Q: What does r2SCAN give for rhombohedral Ca1 In10 O16 in R3m?
A: The volume is 14 Å^3/atom.

Q: What does WC give for tetragonal Ge1 Se1 Sn1 Te1 in P4mm (at 1.5 GPa)?
A: The volume is 27 Å^3/atom.

Task: estimate the r2SCAN result for orthorhombic Nb1 Ti4 Zn3 in Pmmm.
Answer: volume 16 Å^3/atom

Q: What does r2SCAN give for a random substitutional alloy of AlxRh1−xP (x = 0.933) in F-43m?
A: The volume is 20 Å^3/atom.

Task: estimate the PBEsol result for monoclinic Al1 Ga1 La1 Pd1 in C2/m (superlattice, 2/2 stacking).
Answer: volume 21 Å^3/atom

Task: estimate the r2SCAN+U result for monoclinic As2 Cr1 Na1 O7 in C2.
Answer: volume 12 Å^3/atom

Q: What does r2SCAN+U give for triclinic O12 Pb1 Pu3 Rb2 in P-1?
A: The volume is 17 Å^3/atom.

Q: What does r2SCAN give for CoPt8 in I4/mmm?
A: The volume is 15 Å^3/atom.

Task: estimate the r2SCAN+U result for monoclinic Ca2 Fe1 Mg1 O12 Si4 in C2.
Answer: volume 11 Å^3/atom

Q: What does r2SCAN+rVV10 give for orthorhombic Co3 Mo1 W2 in Pmm2 (at 3 GPa)?
A: The volume is 13 Å^3/atom.

Experiment gives MoAl5 (R-3c) a volume of 15.47 Å³/atom (diffraction).
Task: estimate the WC result for MoAl5 in Amm2.
Answer: volume 16 Å^3/atom

Q: What does r2SCAN give for Mn2InC in P63/mmc?
A: The volume is 13 Å^3/atom.

Q: What does r2SCAN give for trigonal Mn5 Se8 in P-3m1?
A: The volume is 22 Å^3/atom.

Q: What does r2SCAN give for orthorhombic Ru1 Y3 in Cmcm?
A: The volume is 27 Å^3/atom.

Q: What does r2SCAN give for tetragonal F1 O1 Ru1 in P4_12_12?
A: The volume is 11 Å^3/atom.

Q: What does r2SCAN give for rhombohedral Hf1 N8 Sc4 Zr3 in R-3m?
A: The volume is 12 Å^3/atom.

Task: estimate the r2SCAN+rVV10 result for orthorhombic Ag3 Br1 Ru4 S1 Te8 in Pmn2_1.
Answer: volume 23 Å^3/atom

Task: estimate the r2SCAN+U result for tetragonal Ba1 Co1 Cu1 O5 Y1 in P4/nmm.
Answer: volume 13 Å^3/atom

Q: What does r2SCAN give for orthorhombic Ba3 Cr1 O6 in Cmc2_1?
A: The volume is 20 Å^3/atom.

Task: estimate the r2SCAN result for monoclinic Cd1 Mg1 O7 P2 in C2.
Answer: volume 11 Å^3/atom

Task: estimate the r2SCAN result for Ti4MnCo5 in P4/mmm.
Answer: volume 13 Å^3/atom

Q: What does r2SCAN give for Ca2NiPtGa in Imm2 (at 6 GPa)?
A: The volume is 19 Å^3/atom.

Task: estimate the r2SCAN result for monoclinic Au3 In2 Sb2 in C2/m.
Answer: volume 24 Å^3/atom

Task: estimate the PET-OMat-S (machine-learned potential) result for SnPb5SeTe5 in Pm.
Answer: volume 34 Å^3/atom

Task: estimate the r2SCAN result for LaPtIn3 in I4mm (-2% biaxial strain in the (001) plane).
Answer: volume 25 Å^3/atom

Q: What does r2SCAN+SOC give for tetragonal Au2 Ca1 Pt1 in P4/mmm?
A: The volume is 18 Å^3/atom.

Q: What does r2SCAN give for orthorhombic Au2 Mn1 in Cmcm?
A: The volume is 17 Å^3/atom.

Task: estimate the r2SCAN result for tetragonal Ag1 In1 Se4 Zn2 in I-4.
Answer: volume 25 Å^3/atom

Q: What does r2SCAN give for hexagonal In1 O1 Sc3 in P6_3/mmc?
A: The volume is 18 Å^3/atom.

Task: estimate the r2SCAN result for LaLuO3 in P3m1 (+1.6% biaxial strain in the (11-20) plane).
Answer: volume 15 Å^3/atom

Q: What does r2SCAN+D3(BJ) give for orthorhombic Ba1 Ga2 In1 Zn1 in F222?
A: The volume is 23 Å^3/atom.

Experimentally, Rh (Fm-3m) has a volume of 13.75 Å³/atom (diffraction).
Q: What does r2SCAN give for rhombohedral Rh in R-3m?
A: The volume is 14 Å^3/atom.